Computed values

## magnesium copper scandium sulfide Mg2CuScS4 in I-42m
r²SCAN-L results
calculated minimum direct band gap: 2.264 eV

## Ge6SSeTe4 in P3m1, -1% biaxial strain in the (0001) plane
DFT-HSE06 results
calculated minimum direct band gap: 0.959 eV

## Cd3Mg3S2Se4 in P3m1
CAM-B3LYP results
calculated minimum direct band gap: 4.880 eV

## Ag2HfSO6 in Fm-3m, at 10 GPa
r²SCANh results
calculated minimum direct band gap: 4.367 eV

## LiAgAl2Sn2Se8 in Imm2, +1.5% uniaxial strain along [001], other dimensions held
PBEsol+D3(BJ) results
remark: doubtful: the gap is so narrow that the bands may be crossed or inverted
calculated minimum direct band gap: 0.187 eV

## Ga2Al3N4P in I-4m2
DFT-HSE06 results
calculated minimum direct band gap: 1.414 eV

## CH7In3O in P-1
HSE06+D3(BJ) results
calculated minimum direct band gap: 2.361 eV

## K2LiAlH6 in Fm-3m, at 4.5 GPa
LMBJ results
calculated minimum direct band gap: 5.627 eV

## zinc gallium aluminum sulfide Zn3GaAlS6 in R3m
HSE06+D3(BJ) results
calculated minimum direct band gap: 0.832 eV

## 4H-SnS2, at 2 GPa
TASK results
calculated minimum direct band gap: 2.280 eV
observed: SnS2 (CdI2 type, P-3m1) at ambient pressure: smallest direct gap = 2.88 eV (single crystal, forbidden direct transitions, optical absorption)

## ZrSiC2 in P3m1
revTPSS results
calculated minimum direct band gap: 0.883 eV

## Ruddlesden-Popper Ba2ZrO4, -1.5% biaxial strain in the (001) plane
RS-DDH+SOC results
calculated minimum direct band gap: 5.571 eV

## MgAcGeBr in R-3m, at 1.5 GPa
r²SCAN+D3(BJ) results
calculated minimum direct band gap: 1.276 eV

## C5N4 in R3c, at 0.5 GPa
r²SCAN+D4 results
calculated minimum direct band gap: 6.150 eV

## MgZnO2 in P-3m1
LMBJ results
calculated minimum direct band gap: 3.928 eV
observed: MgZnO2 (alloy, P63mc): band gap = 4.5 eV (film)

## Ag6AsPO8 in R3, -1.5% biaxial strain in the (10-10) plane
DFT-HSE06 results
calculated minimum direct band gap: 1.641 eV

## Mg4SnSiO8 in P3m1, -1% uniaxial strain along [1-100]
DFT-PBEsol results
calculated minimum direct band gap: 2.983 eV

## SrRuCdH6 in Cm
DFT-HSE06 results
calculated minimum direct band gap: 3.569 eV

## Sc3InN4 in C2/c
DFT-HSE06 results
calculated minimum direct band gap: 2.232 eV

## BeZn3S2Se2 in Cmm2, +1% biaxial strain in the (001) plane
DFT-HSE06 results
calculated minimum direct band gap: 3.253 eV

## beta′-MoO3 in P21/c
PBE0+SOC results
calculated minimum direct band gap: 3.562 eV
observed: MoO3 (orthorhombic alpha-MoO3, Pnma): smallest direct gap = 3.2 eV (nanostructure, diffuse reflectance spectroscopy)

## Zn2PBr in I-42d, -1.5% uniaxial strain along [001]
DFT-PBEsol results
calculated minimum direct band gap: 1.770 eV

## InAl4P3Sb2 in R3m, (11-20) surface, 6.2 Å film
DFT-r2SCAN results
calculated minimum direct band gap: 0.510 eV

## Al2NP in Pmn21, at 3 GPa
B3LYP results
calculated minimum direct band gap: 1.677 eV